First-principles data

Crystal & Symmetry & Case & measured & Functional & Remark & Result \\
\hline
CsMgBiBr$_{6}$ & #163 & - & - & PET-MAD-S 1.6 (machine-learned potential) & - & G$_{H}$ 5.16 GPa; polycrystalline Young's modulus (Hill) 13.99 GPa; elastic stiffness coefficient c$_{11}$ 26.92 GPa; elastic stiffness coefficient c$_{12}$ 14.12 GPa; elastic stiffness coefficient c$_{13}$ 11.92 GPa; elastic stiffness coefficient c$_{33}$ 18.40 GPa \\
Mn3Si & Pm-3n & - & - & PET-OMat-S (machine-learned potential) & - & G$_{H}$ 122.0 GPa; polycrystalline Young's modulus (Hill) 303.8 GPa; elastic stiffness coefficient c$_{11}$ 374.3 GPa; elastic stiffness coefficient c$_{12}$ 111.1 GPa; elastic stiffness coefficient c$_{44}$ 115.9 GPa; Poisson's ratio (Hill) 0.245 \\
Pb3Sn2ZnTe6 & C2/m & - & - & DFT-PBEsol & doubtful: differences from other cells or methods may come from unequal k-meshes, smearings or other settings & G$_{H}$ 22.48 GPa; polycrystalline Young's modulus (Hill) 57.84 GPa \\
CsLiTiF6 & P312 & - & - & PET-MAD-S 1.6 (machine-learned potential) & - & G$_{H}$ 12.36 GPa; polycrystalline Young's modulus (Hill) 32.39 GPa; elastic stiffness coefficient c$_{11}$ 46.51 GPa; elastic stiffness coefficient c$_{12}$ 19.42 GPa; elastic stiffness coefficient c$_{13}$ 19.34 GPa; elastic stiffness coefficient c$_{33}$ 47.25 GPa \\
Cd$_{3}$BeS$_{2}$Te$_{2}$ & #6 & - & - & MACE-MPA-0 (machine-learned potential) & - & G$_{H}$ 16.61 GPa; polycrystalline Young's modulus (Hill) 44.44 GPa; Poisson's ratio (Hill) 0.338; polycrystalline longitudinal elastic wave velocity v$_{l}$ 3.688 km/s; shear sound speed (polycrystalline) 1.824 km/s; Debye temperature from elastic constants 201.5 K \\
LaCu5 & F-43m & - & - & PET-OMat-S (machine-learned potential) & - & G$_{H}$ 18.62 GPa; polycrystalline Young's modulus (Hill) 52.40 GPa; elastic stiffness coefficient c$_{11}$ 119.2 GPa; elastic stiffness coefficient c$_{12}$ 81.34 GPa; elastic stiffness coefficient c$_{44}$ 18.43 GPa; Poisson's ratio (Hill) 0.407 \\
CrNi$_{3}$S$_{4}$ & #215 & - & - & PET-OMat-S (machine-learned potential) & - & G$_{H}$ 26.88 GPa; polycrystalline Young's modulus (Hill) 70.40 GPa; elastic stiffness coefficient c$_{11}$ 121.1 GPa; elastic stiffness coefficient c$_{12}$ 31.87 GPa; elastic stiffness coefficient c$_{44}$ 18.91 GPa; Poisson's ratio (Hill) 0.310 \\
rock-salt SrO & Fm-3m & - & shear modulus 59 GPa (cubic, 293 K, polycrystal average from single-crystal data), Young's modulus 143 GPa (cubic, 293 K, polycrystal average from single-crystal data), Poisson's ratio 0.235 (isotropic average of measured elastic constants), longitudinal speed of sound 5.674 km/s (rock salt, single crystal, 300 K, Hill average from single-crystal constants, ultrasonic pulse), transverse speed of sound 3.43 km/s (rock salt, single crystal, 300 K, Hill average from single-crystal constants, ultrasonic pulse), Debye temperature 446 K (rock salt, calorimetric, from very high temperature heat capacity) & vdW-DF2 & - & G$_{H}$ 55.56 GPa; polycrystalline Young's modulus (Hill) 136.3 GPa; Poisson's ratio (Hill) 0.226; polycrystalline longitudinal elastic wave velocity v$_{l}$ 5.782 km/s; shear sound speed (polycrystalline) 3.438 km/s; Debye temperature from elastic constants 430.0 K \\
RbO$_{3}$Cl & #11 & - & - & DFT-PBEsol & - & G$_{H}$ 7.25 GPa; polycrystalline Young's modulus (Hill) 18.52 GPa; Poisson's ratio (Hill) 0.278; polycrystalline longitudinal elastic wave velocity v$_{l}$ 2.846 km/s; shear sound speed (polycrystalline) 1.578 km/s \\
CrTa$_{4}$ZrB$_{6}$ & #10 & - & - & MACE-MPA-0 (machine-learned potential) & - & G$_{H}$ 167.7 GPa; polycrystalline Young's modulus (Hill) 418.9 GPa; Poisson's ratio (Hill) 0.249; polycrystalline longitudinal elastic wave velocity v$_{l}$ 6.814 km/s; shear sound speed (polycrystalline) 3.941 km/s; Debye temperature from elastic constants 569.8 K \\
ordered Hg$_{0.5}$Zn$_{0.5}$S & #122 & - & - & PET-OMAD-S (machine-learned potential) & - & G$_{H}$ 23.85 GPa; polycrystalline Young's modulus (Hill) 63.98 GPa; elastic stiffness coefficient c$_{11}$ 86.18 GPa; elastic stiffness coefficient c$_{12}$ 58.62 GPa; elastic stiffness coefficient c$_{13}$ 57.73 GPa; elastic stiffness coefficient c$_{33}$ 84.09 GPa \\
Lu4AuCu2Ga & R-3m & on the lattice of Sc4AuCu2Ga & - & MACE-MPA-0 (machine-learned potential) & - & G$_{H}$ 54.20 GPa; polycrystalline Young's modulus (Hill) 143.0 GPa; elastic stiffness coefficient c$_{11}$ 215.6 GPa; elastic stiffness coefficient c$_{12}$ 93.47 GPa; elastic stiffness coefficient c$_{13}$ 85.48 GPa; elastic stiffness coefficient c$_{33}$ 228.4 GPa \\